We ran HSE06 hybrid DFT on CuF5Fr in Immm and found that its maximum magnitude of the atomic-sphere moment μ(Cu) is 0.57 μB.
We ran MS0 on tantalum disulfide (TaS2) in P21/c and found that its E_f is -0.88 eV per atom. Experimentally, TaS2 (P63/mmc) has a formation enthalpy of -354 kJ/mol (powder, Kubaschewski's thermochemical tables).
When ScPd3 in Fm-3m is calculated with r2SCAN+rVV10, the density ρ is 9.55 g/cc, the crystal binding energy relative to isolated atoms is 5.10 eV per atom and the density of states at the Fermi energy is 0.394 per eV per atom.
We ran r2SCAN meta-GGA on Fe5Pt3 in Cmmm and found that its stiffness matrix element C44 is 82.6 GPa, its stiffness matrix element C55 is 87.7 GPa and its stiffness matrix element C66 is 71.5 GPa.
When copper magnesium tin sulfide (Cu2MgSnS4) in Pm is calculated with r2SCAN+rVV10, the density ρ is 4.50 g/cc, the decomposition energy (negative if stable) is 76 meV atom⁻¹ and the crystal binding energy relative to isolated atoms is 3.92 eV per atom.
We ran r2SCAN + spin-orbit coupling on Ca4P2Se in Fd-3m and found that its σ/τ at zero doping and T = 900 K is 0.00069 ×10¹⁸ per Ω m s.
When CsYMgS3 in Cmcm is calculated with r2SCAN+rVV10, the E_above_hull is 40 meV atom⁻¹, the crystal binding energy relative to isolated atoms is 4.67 eV per atom and the density ρ is 3.39 g/cc.
We ran r2SCAN meta-GGA on Y2PdGa12 in P4/nbm and found that its worst-axis ρ0λ is 49.7 ×10⁻¹⁶ Ω m².
We ran r2SCAN with HSE06 band edges on a C(O) center in palladium selenate (PdSeO4) in C2/c (at (0.02, 0.23, 0.08), Wyckoff 8f, μi from equilibrium with the crystal's decomposition phases) and found that its energy of formation for net charge +2 with the electron chemical potential at the VBM is 4.17 eV, its energy of formation for net charge +1 with the electron chemical potential at the VBM is 4.42 eV and its energy of formation for net charge 0 with the electron chemical potential at the VBM is 5.35 eV.
We ran PET-OMat-S (machine-learned potential) on HfNiPd in I4mm and found that its elastic stiffness coefficient c44 is 51.69 GPa and its Poisson's ratio (Voigt–Reuss–Hill average) is 0.365.
We ran HSE06 + spin-orbit coupling on the In0.4375Ga0.5625As0.75P0.25/InAs0.5625P0.4375 heterojunction, coherently strained to (001)-oriented InP and found that its CBO (InAs0.5625P0.4375 − In0.4375Ga0.5625As0.75P0.25) is -0.106 eV, its VBO (In0.4375Ga0.5625As0.75P0.25 − InAs0.5625P0.4375) is 0.064 eV, its calculated band gap of In0.4375Ga0.5625As0.75P0.25 is 0.808 eV and its calculated band gap of InAs0.5625P0.4375 is 0.767 eV.
We ran r2SCAN with HSE06 band edges on a Fe(Sr) center in N2SiSr in P21/c and found that its full width at half maximum of the emission band at room temperature for hole capture at charge -1 is 0.57 eV.
We ran r2SCAN meta-GGA on Pd8Sb in I4/mmm and found that its mean Bader charge on palladium atoms is -0.09 e and its mean Bader charge on antimony atoms is 0.75 e.
We ran r2SCAN meta-GGA on the (101) surface of KCN in Pmmn (ending in CN over K) and found that its E_surf is 0.13 J m⁻².
We ran DFT-LDA on Al3BIr6Y2 in P-6m2 (remark: doubtful: it includes the strain energy of another functional's geometry) and found that its E_f is -0.71 eV per atom.
We ran HSE06 hybrid DFT on Cl3O7Pr3Si2 in P21 and found that its electronic contribution to the dielectric constant is 3.44, its n is 1.86, its double refraction is 0.035, its sub-gap reflectivity R is 0.090 and its optical polarizability is 25.8 Å³ per formula unit.